Measurements on AgCNS (Pnnm) find a = 7.043, b = 11.219, c = 4.083 Å (diffraction, on the paper's own axes). Measurements on unstrained AgCNS (C2/c) find a density of 4 g/cm³. With HSE, we obtain for AgCNS (space group Pnnm) (-1.5% biaxial strain in the (001) plane) a lattice parameter along the a axis of 7.093 Å, a lattice constant b of 11.31 Å, a cell parameter along the c axis of 4.318 Å, a density ρ of 3.181 g/cc, a mean distance to the closest neighbouring atom of 1.545 Å and a shortest C nearest-neighbour distance of 1.158 Å. With r²SCAN, we obtain for FrLa(SeO4)2 (space group P-3) an effective mass of conduction electrons within the a–b plane of 0.73 m_e and an electron effective mass along [001] of 0.67 m_e. With r²SCAN, we obtain for Sr8Ga2Sn (space group C2/m) a slope of ln(magnetic moment) vs. ln(volume) of 0.60 and a bulk modulus of elasticity of 18.6 GPa. With GGA-PBEsol, we obtain for Rh6CuNiAl4 (space group I4/mmm) a V/N of 12.9 Å³ per atom. Calculations on AlGaN2 (space group P4/mmm) (1 + 1 superlattice) with r²SCAN yield an average lattice thermal conductivity at 300 K of 28.75 W/m-K, an in-plane (⊥ c) lattice thermal conductivity at 300 K of 30.33 W/m-K, a κL along the c axis at 300 K of 25.58 W/m-K and a Tr(κL)/3 at 300 K with zero isotopic mass variance of 28.96 W/m-K. Calculations on electrons in Cu2HfTe3 (space group C2/m) with r2SCAN + spin-orbit coupling (remark: The undoped crystal's own electrons and holes change the coefficient by 10 μV/K or more up to 10¹⁹ per cm³ at 300 K, up to 10²⁰ at 600 K and up to 10²⁰ at 900 K, and the second set's often at heavier doping and lower temperature too. Those values, of which some even have their sign reversed, hang on the gap, and on giving electrons and holes the same relaxation time. r2SCAN usually makes a gap too narrow. HSE06 gives these bands a gap of 0.41 eV) yield a Seebeck coefficient S at T = 300 K and doping concentration 1e+19 cm⁻³ of -270 μV/K and a Seebeck coefficient S at T = 300 K and doping concentration 1e+20 cm⁻³ of -142 μV/K. Calculations on HfWFe4 (space group F-43m) with r²SCAN yield a Hf-site μ_spin magnitude (incl. SOC) of 0.24 μB, a Fe-site μ_spin magnitude (incl. SOC) of 2.50 μB and a total spin magnetic moment with spin-orbit coupling of 9.17 μB per formula unit. Calculations on MgSnTeO6 (space group P-31c) with r²SCAN yield a highest lattice vibrational frequency of 782 1/cm, a highest long-wavelength LO phonon frequency ωLO of 782 1/cm, an average phonon frequency ⟨ω⟩ of 413 1/cm, a Debye temperature ΘD based on the mean phonon frequency ⟨ω⟩ of 793 K, a widest gap in the phonon density of states of 39 1/cm and a zero-point energy of 76.9 meV/atom. Calculations on LaLuPS (space group R3m) with PET-OMAD-S (machine-learned potential) yield a V/N of 22.7 Å³ per atom. Calculations on Rb3K2LiP2 (space group R-3m) with GGA-PBEsol yield an elastic constant C13 of 4.13 GPa, an elastic constant C33 of 37.26 GPa, an elastic constant C44 of 4.55 GPa, a Poisson's ratio (Voigt–Reuss–Hill average) of 0.288, an isotropic aggregate VP of 3.168 km/s and a vt (polycrystal) of 1.728 km/s. With HSE06+D3(BJ), we obtain for Cu2MoBr6 (space group R-3) (remark: doubtful) a computed band-gap energy of 0.39 eV. Calculations on KTi2V3O12 (space group R-3c) with r2SCAN + spin-orbit coupling yield a spin-splitting energy ΔE (VB) of 0.00 meV, a valence-band linear Rashba/Dresselhaus spin-splitting coefficient of 0.00 eV Å, a CB spin splitting of 0.00 meV and a conduction band spin splitting parameter αc of 0.00 eV Å. With r²SCAN, we obtain for Zr2BiS (space group R3m) an interband ε2 at 0.5 eV of 34, an interband ε2 at 0.75 eV of 23, an interband ε2 at 1 eV of 28, an interband ε2 at 1.25 eV of 29, an interband ε2 at 1.5 eV of 29 and an interband ε2 at 2 eV of 23. Calculations on FrPH2 (space group Pmmn) with r2SCAN+rVV10 yield a V/N of 27.0 Å³ per atom. With GGA-PBEsol, we obtain for ordered Mg0.5Hg0.5Te (space group Pmn21) a formation energy of -0.47 eV per atom. Calculations on MoSi-terminated W5Si3-type Mo5Si3(110) with a RuAl(110) overlayer with r2SCAN+rVV10 yield an interfacial work of separation of 4.58 J/m^2, an adhesion work (no more than twice the surface energy of the metal) of 4.58 J/m^2, a wetting angle θ of 46 degrees and an interface distance d_int of 1.90 Å. With r²SCAN, we obtain for Sc4OsCl4 (space group C2/c) a r.m.s. amplitude of vibration of scandium parallel to the a axis at 298 K of 0.087 Å, a root-mean-square displacement of scandium atoms along b at 298 K of 0.086 Å, a square root of the c-axis mean-square displacement (MSD) of Sc at 298 K of 0.083 Å, a r.m.s. amplitude of vibration of osmium parallel to the a axis at 298 K of 0.072 Å, a root-mean-square displacement of osmium atoms along b at 298 K of 0.071 Å and a square root of the c-axis mean-square displacement (MSD) of Os at 298 K of 0.062 Å. Calculations on SrCaSi (space group P4/nmm) with HSE yield a computed smallest valence-to-conduction band separation at the same k-point of 1.09 eV and a computed band gap including spin-orbit coupling of 0.85 eV. Calculations on C12H22Se2Si2 (space group P-1) with r2SCAN+rVV10 yield a distance to the convex hull of 96 meV/atom, a cohesive energy (E_coh) of 4.33 eV per atom and a density ρ of 1.58 g/cc. With r2SCAN+rVV10 with HSE06 band edges, we obtain for cubic BaS(100)/rhombohedral RbLaSe2(10-14) a VBO (BaS relative to RbLaSe2) of -0.512 eV and a CBO (BaS relative to RbLaSe2) of -0.317 eV. With r²SCAN, we obtain for an ordered Ga0.5Al0.5Sb(1 1 0) slab (space group I-42d) a surface energy σ of 0.60 J/m^2. Calculations on c-BN(110) on a fcc Rh(110) substrate with r2SCAN+rVV10 (remark: this method missed its lab check) yield a film electronic permittivity (out-of-plane) of 4.47. With DD-RSH-CAM, we obtain for N on O's site in YZnPO (space group R-3m) a (0/-1) charge transition level above the VBM of 0.02 eV and a (0/-1) charge transition level below the CBM of 2.26 eV. Calculations on Zr3Mo3C4 (space group C2) with r2SCAN+D3(BJ)-ATM yield a V/N of 13.3 Å³ per atom. With r²SCAN, we obtain for La5Mg2Al (space group I4/mmm) a number of electrons in occupied 5d states per La atom of 2.5, a centroid of the occupied La 5d PDOS (EF = 0) of -1.07 eV, a number of electrons in occupied 4f states per La atom of 0.1, a centroid of the occupied La 4f PDOS (EF = 0) of -0.65 eV, a number of electrons in occupied 3p states per Al atom of 2.2 and a centroid of the occupied Al 3p PDOS (EF = 0) of -1.23 eV. With rev-vdW-DF2, we obtain for VAsO5 (space group P4/nmm) a formation energy of -1.81 eV per atom. With r2SCAN+rVV10, we obtain for Zn(NH3)2Cl (space group C2/c) an electronic DOS at the Fermi energy of 0.036 per eV per atom. With r²SCAN, we obtain for an aluminium antimonate(1 0 0) slab (space group I41md) (outermost layer O, subsurface AlSbO2) an offset of occupied surface levels above the VB edge of 0.36 eV, an unoccupied surface-state depth (Ec − Ess) of 0.38 eV and a tensile surface stress τ averaged over in-plane directions of 1.0 N/m. Calculations on CuAu7Al2 (space group I4/mmm) with r²SCAN yield a dNN(Au–Al) of 2.59 Å, a closest Au–Au contact distance of 2.83 Å and a dNN(Cu–Au) of 2.83 Å. Calculations on holes in the valence band of Y2SiO4Se (space group Pbcm) with r2SCAN + spin-orbit coupling yield a maximum power factor per unit relaxation time (PF/τ) at 300 K of 30 ×10¹⁰ W/(m K² s), a maximum power factor per unit relaxation time (PF/τ) at 600 K of 48 ×10¹⁰ W/(m K² s) and a maximum power factor per unit relaxation time (PF/τ) at 900 K of 59 ×10¹⁰ W/(m K² s). With r²SCAN, we obtain for Sr2YSbO6 (space group Fm-3m) a total magnetic moment per atom of 0.00 μB per atom. With r2SCAN+rVV10 with HSE06 band edges, we obtain for a N substitutional on S (NS) in ordered W0.5Mo0.5SeS (space group P-6m2) (in the growth that favours it most) a formation energy in the 0 charge state with the Fermi level at the valence band maximum of 1.71 eV and a formation energy in the -1 charge state with the Fermi level at the valence band maximum of 1.79 eV.